## TiV$_2$Te$_6$ (#2)
r2SCAN+rVV10 results
average volume per atom: 27.1 Å³/atom

## AcAg4Cd2 (I4/mmm)
r2SCAN meta-GGA results
principal component of the electric field gradient at the actinium site: -9.82 ×10²¹ V/m²
(V$_{xx}$ − V$_{yy}$)/V$_{zz}$ at the Ac site: 0.00
principal component of the electric field gradient at the silver site: 4.70 ×10²¹ V/m²
(V$_{xx}$ − V$_{yy}$)/V$_{zz}$ at the Ag site: 0.74
principal component of the electric field gradient at the cadmium site: 0.37 ×10²¹ V/m²
(V$_{xx}$ − V$_{yy}$)/V$_{zz}$ at the Cd site: 0.00

## (101)-oriented Ta$_4$CoAl surface (#124), 7.8 Å film
r2SCAN+rVV10 results
surface energy: 3.08 J/m^2

## a-Cu$_{75}$Zr$_{25}$
r2SCAN meta-GGA results
remark: a learned potential made the glass
density: 8.113 g/cm3
formation energy relative to the pure elements: -0.068 eV atom⁻¹

## Al$_2$SeSCl$_2$ (#2)
rMS-RPBEl results
calculated band-gap energy: 4.17 eV

## cubic cesium germanium tribromide (#221)
r2SCAN+rVV10 results
average QTAIM charge of Cs: 0.86 e
average QTAIM charge of Ge: 0.99 e
average QTAIM charge of Br: -0.62 e

## TiNbGa (#194)
r2SCAN meta-GGA results
volume-normalized absorption cross section of a small nanosphere in water (400–700 nm): 12 μm²/μm³
volume-normalized absorption cross section of a small nanosphere in water (700–1350 nm): 4.3 μm²/μm³

## BaSiTeO$_6$ (#149)
r2SCAN meta-GGA results
maximum e$_{33}$ over all directions: 0.24 C/m2
highest longitudinal piezoelectric charge constant d: 2.2 pC/N
maximum piezoelectric strain constant in shear: 6.2 pC/N
absolute value of the hydrostatic piezoelectric modulus d$_h$: 0.0 pC/N
piezoelectric voltage constant g$_{33}$ maximized over crystal orientation: 24.0 mV m/N
highest electromechanical coupling constant K² (thickness mode): 0.2 %

## delta-Ni$_3$Sb
r2SCAN meta-GGA results
average volume per atom: 12.5 Å³/atom
lab value: volume 13.02 Å³/atom (diffraction)

## K$_5$V$_{10}$O$_{27}$F (#6)
r2SCAN meta-GGA results
average volume per atom: 15.4 Å³/atom

## SrPt$_3$P (#12)
rev-vdW-DF2 results
density of states N(E) averaged over approximately E$_F$ ± 0.4 eV: 0.427 states/eV per atom

## BaCa$_2$Zn$_2$ (#65)
r2SCAN meta-GGA results
stiffness matrix element C$_{11}$: 36.5 GPa
stiffness matrix element C$_{12}$: 18.6 GPa
stiffness matrix element C$_{13}$: 21.6 GPa
stiffness matrix element C$_{22}$: 28.3 GPa
stiffness matrix element C$_{23}$: 14.8 GPa
stiffness matrix element C$_{33}$: 29.0 GPa

## PbTiF$_6$ (#166)
r2SCAN meta-GGA results
electron eff. mass (ab plane): 8.6 mₑ
conduction-band effective mass along c: 12 mₑ

## CuGaS2 (Cc)
r2SCAN meta-GGA results
remark: doubtful: two programs disagree under PBEsol
mean nearest-neighbour distance: 2.294 Å
⟨d$_{NN}$⟩ (Cu site, 2-fold coordination): 2.294 Å

## ordered BaTe$_{0.75}$Se$_{0.25}$ (#65), at 600 K
r2SCAN+rVV10 results
phonon thermal conductivity: 2.2 W/m·K
isotope-pure lattice thermal conductivity (LTC): 2.2 W/m·K
lattice contribution to the thermal conductivity with 100 nm grains: 1.7 W/m·K
phonon thermal diffusivity: 2.2 mm²/s
volumetric heat capacity at constant volume: 1.00 MJ/(m³ K)
heat-capacity-weighted mean anharmonic linewidth relative to frequency (%): 3.2

## AmCl$_5$ (#2)
HSE06 hybrid DFT results
calculated smallest direct gap: 2.81 eV